Simulation summary

With r2SCAN+rVV10, we obtain for CaIn2Sb2 (R-3m) (remark: metallic, and in good metals electrons carry most of the heat) a bulk over shear modulus of 1.81, a longitudinal sound speed of 3.76 km/s, a transverse sound speed of 2.12 km/s, a mean sound speed of 2.36 km/s, a Debye temperature of 222 K and a minimum lattice thermal conductivity of 0.44 W/(m K).
Calculations on the O vacancy in bismuth platinate (Fd-3m) (8a site at x = 0.12, y = 0.12, z = 0.12, in equilibrium with the competing phases the host would decompose into) with r2SCAN with HSE06 band edges (remark: further charges may be stable) yield a formation energy with Fermi level in mid gap of 0.20 eV.
Calculations on NiRu$_3$P$_2$ (Pmc2$_1$) with DFT (r2SCAN) yield an electrons per atom (filled shells, Ni 3d) of 8.8, a band centre from the Fermi level (filled shells, Ni 3d) of -1.90 eV, an electrons per atom (filled shells, Ru 4d) of 7.3, a band centre from the Fermi level (filled shells, Ru 4d) of -3.03 eV, an electrons per atom (filled shells, P 3p) of 3.4 and a band centre from the Fermi level (filled shells, P 3p) of -5.74 eV.
Calculations on Nb$_2$SiSb$_3$ (P-4m2) with DFT (r2SCAN) yield a formation energy of -0.23 eV/atom.
With r2SCAN + SOC, we obtain for electrons as charge carriers in mercury(II) hydroxide fluoride (P2$_1$2$_1$2$_1$) a Seebeck coefficient at 300 K (doping 1e+18 per cm³) of -430 μV/K, a Seebeck coefficient at 300 K (doping 1e+19 per cm³) of -237 μV/K and a Seebeck coefficient at 300 K (doping 1e+20 per cm³) of -81 μV/K.
With HSEsol, we obtain for NbIr (P4/mmm) a lattice constant a of 2.828 Å and a lattice constant c of 3.837 Å. When NbIr (P4/mmm) is measured, a = 2.848, c = 3.859 Å (diffraction).
Calculations on H$_3$F$_2$ (P1) (under an applied pressure of 6 GPa) with HSE06+D3(BJ) (remark: doubtful: the cell may not be fully relaxed; without LO-TO splitting) yield a highest zone-center phonon frequency of 4481 cm-1.
Calculations on Ho2NiSn6 (Cmmm) with DFT (r2SCAN) yield a states at the Fermi level of 0.31 per eV per atom.